L10 IrTa was studied in vdW-DF3-opt1, where its atomic volume equals 15.7 Å³/atom. Experiment gives IrTa (Pmma) a volume of 15.47 Å³/atom (diffraction). Within r2SCAN+U, MgMnO$_{8}$P$_{2}$Sr (space group P-1, #2) is found to have an atomic volume of 12.1 Å³/atom. Hg$_{4}$SSe$_{3}$ (space group Amm2, #38) was studied in AM05, where its atomic volume equals 29.0 Å³/atom. Ge$_{2}$Sr$_{3}$Zn (space group Pnma, #62) was studied in r2SCAN, where its atomic volume equals 29.9 Å³/atom. Within r2SCAN, Fe$_{3}$MoV$_{4}$ (space group Pmmm, #47) is found to have an atomic volume of 13.1 Å³/atom. As$_{2}$Au$_{4}$Sc (space group P4$_{2}$/mnm, #136) was studied in PBEsol, where its atomic volume equals 18.6 Å³/atom. NaSnF2Br (space group P21/m) was studied in PBEsol, where its atomic volume equals 20.4 Å³/atom. GeHfNi$_{5}$ (space group P4/mmm, #123) was studied in r2SCAN, where its atomic volume equals 12.8 Å³/atom.